Within HSE06 hybrid DFT, Hf2PtAl3 [Cmmm] (on the lattice of Ti2PtAl3) is found to have a lowest optical phonon at the zone centre (negative if imaginary) of 117.2 cm⁻¹.
Within r2SCAN+U+rVV10 shifted to the HSE06 gap, MnPbTlBr5 [C2/c] is found to have a refractive index at long wavelengths of 2.01, an electronic permittivity of 4.04, a refractive index at 589 nm of 2.09, a birefringence at long wavelengths of 0.053, a birefringence at 589 nm of 0.060 and a Abbe number of 18.
A Ca-site vacancy (V_Ca) in TiSc2CaO6 [R3] was studied in r2SCAN with HSE06 band edges, where its unpaired electrons (charge +4) equals 0.00, its unpaired electrons (charge +3) equals 1, its unpaired electrons (charge +2) equals 0.00, its unpaired electrons (charge -1) equals 1 and its unpaired electrons (charge -2) equals 0.00.
Within GGA-PBEsol, Ni2CeP2 [I4/mmm] is found to have a volume of 14.2 Å³ per atom.
Within DFT-LDA, Zr3S2Se4 [P-3m1] (+2% equibiaxial strain in (0001)) is found to have an energy relative to the unstrained cell of 8.370 meV/atom and a mean in-plane stress, positive in tension of 2.856 GPa.
NpDy2N4 [Pbam] was studied in HSE06 hybrid DFT (remark: 4f levels left out), where its calculated least direct gap equals 2.63 eV.
Within HSE06 hybrid DFT, Mg on Tb's site in TbBi2O4Br [P4/mmm] (remark: further charges may be stable; 4f levels left out) is found to have a transition level above valence band (+1/-1) of 0.56 eV and a transition level below conduction band (+1/-1) of 1.71 eV.
Ba on the K site (Ba_K) in KFrCl2 [R-3m] (1 of 7 replaced) was studied in DD-RSH-CAM (remark: doubtful), where its net spin moment of the cell equals 1 μB.
Within r2SCAN+rVV10, the MgB4(210) surface [Pnma] is found to have a surface ionization energy of 4.37 eV.
skutterudite Ru4EuSb12 was studied in HSEsol, where its volume equals 23.0 Å³ per atom.
Within r2SCAN meta-GGA, InCuZr2 [I4/mmm] is found to have a mean Bader charge (Zr) of 0.75 e, a mean Bader charge (Cu) of -0.74 e and a mean Bader charge (In) of -0.75 e.
RbIO2F2 [Pca2_1] was studied in r2SCAN meta-GGA, where its shear modulus equals 8.8 GPa, its Young's modulus equals 23.2 GPa, its Poisson ratio equals 0.32, its density equals 4.12 g/cm³, its hydrostatic bulk modulus equals 21.5 GPa and its universal anisotropy index equals 0.72.
InTa3N4 [Pm-3m] was studied in r2SCAN, from the optical spectrum, where its plasma energy of the free electrons equals 7.73 eV.
Within r2SCAN+U, MgNiTiP3O12 [R3c] is found to have a site moments (Ni) of 1.36 μB.
ZrMoV2N4 [P-6m2] was studied in HSE06 hybrid DFT, where its elastic constant C33 equals 649.5 GPa, its elastic constant C44 equals 208.3 GPa, its Poisson's ratio (Hill average) equals 0.272, its longitudinal speed of sound in a polycrystal equals 8.709 km/s, its transverse speed of sound in a polycrystal equals 4.872 km/s and its elastic Debye temperature equals 757.3 K.
Mn4Ti3P4 [Immm] was studied in r2SCAN meta-GGA, where its net magnetic moment equals 0.00 μB per atom.
Within r2SCAN0, 4H-SnS2 [P63mc] (at 4.5 GPa) is found to have a calculated band gap of 2.62 eV. In the lab, SnS2 (4-layer polytype, P63mc) at ambient pressure shows a band gap of 2.22 eV (optical absorption).
PtAuAg2 [R-3m] (-2.4% uniaxial strain along [0001]) was studied in PET-MAD-S 1.6 (machine-learned potential), where its energy relative to the unstrained cell equals 4.426 meV/atom and its uniaxial stress, positive in tension equals -3.524 GPa.
Ti8Sr12O27 [P-1] was studied in r2SCAN+U, where its elastic constant (C24) equals -0.1 GPa, its elastic constant (C25) equals 0.6 GPa, its elastic constant (C26) equals 0.2 GPa, its elastic constant (C34) equals 0.4 GPa, its elastic constant (C35) equals 0.4 GPa and its elastic constant (C36) equals 0.3 GPa.
Bi2Ag3Cs3 [R-3m] was studied in r2SCAN+rVV10 shifted to the HSE06 gap, where its refractive index at long wavelengths equals 2.85, its electronic permittivity equals 8.13, its refractive index at 589 nm equals 4.07, its birefringence at long wavelengths equals 0.152, its birefringence at 589 nm equals 0.655 and its onset of direct absorption at 1 per μm equals 1.89 eV.
Within the bands' velocities (r2SCAN, with PBEsol's spin-orbit correction), CsAu2In3 [R-3m] (spin-orbit: if heavy) is found to have a plasma energy in r2SCAN, with any correction for spin-orbit coupling of 3.65 eV.
Within r2SCAN meta-GGA, Fe7Y2 [R-3m] is found to have a net magnetic moment of 1.76 μB per atom.
ScMnTlSe3 [Cmcm] was studied in r2SCAN+rVV10, where its mean electron effective mass equals 2.20 electron masses.
Na on the Zr site (Na_Zr) in Ir5ZrP [P4/mmm] (1 of 4 replaced) was studied in GGA-PBEsol, where its density of states within about 0.4 eV of the Fermi level equals 0.737 states/eV per atom.